How well do first-principles methods describe FeAsS (P21/c)?

Heat capacity at 300 K. Experiment gives 68.44 J/(mol K) (heat capacity, arsenopyrite, 298 K). Calculations give 63.78 J/(K mol FeAsS) with PBEsol, 64.11 J/(K mol FeAsS) with r2SCAN and 64.44 J/(K mol FeAsS) with PET-OMAD-S (machine-learned potential).

Band gap. Measurements give 0.78 eV. Calculations give 0.79 eV with WC, 1.38 eV with r²SCANh, 1.31 eV with HSE06, 0.75 eV with rev-vdW-DF2, 0.83 eV with r2SCAN, 0.83 eV with optB88-vdW, 1.28 eV with TPSSh, 0.79 eV with PBEsol, 0.80 eV with PBE, 0.98 eV with GW (G₀W₀@PBE), 0.88 eV with GW (G₀W₀@r²SCAN), 0.88 eV with rSCAN, 0.80 eV with LDA and 0.83 eV with TASK.

Entropy at 300 K. Measurements give 68.49 J/(mol K) (standard entropy, 298.15 K, integrated low-temperature calorimetric heat capacity) and 68.5 J/(mol K) (standard entropy, arsenopyrite, 298 K). Calculations give 61.62 J/(K mol FeAsS) with r2SCAN, 61.14 J/(K mol FeAsS) with PBEsol and 63.24 J/(K mol FeAsS) with PET-OMAD-S (machine-learned potential).

Bulk modulus. Measurements give 123 GPa (powder, synchrotron X-ray diffraction in a diamond anvil cell to 28.2 GPa). Calculations give 152 GPa with r2SCAN, 157 GPa with r²SCAN+rVV10, 164.9 GPa with PBEsol and 149.1 GPa with PET-OMAD-S (machine-learned potential).

Thermal expansion at 300 K. In the lab it is 10.3 10⁻⁶/K (300 to 673 K, in situ synchrotron X-ray diffraction). Calculations give 7.144 10⁻⁶/K with PBEsol, 7.537 10⁻⁶/K with r2SCAN and 7.412 10⁻⁶/K with PET-OMAD-S (machine-learned potential).

Density. In the lab it is 6.15 g/cm³ (arsenopyrite type, 298 K, X-ray density), 6.1 g/cm³ (arsenopyrite) and 6.07 g/cm³ (arsenopyrite, specific gravity). Calculations give 6.604 g/cm³ with LDA, 6.24 g/cm³ with PBE, 6.491 g/cm³ with PBEsol, 6.41 g/cm³ with r²SCANh, 6.39 g/cm³ with r²SCAN+rVV10 and 6.34 g/cm³ with r2SCAN.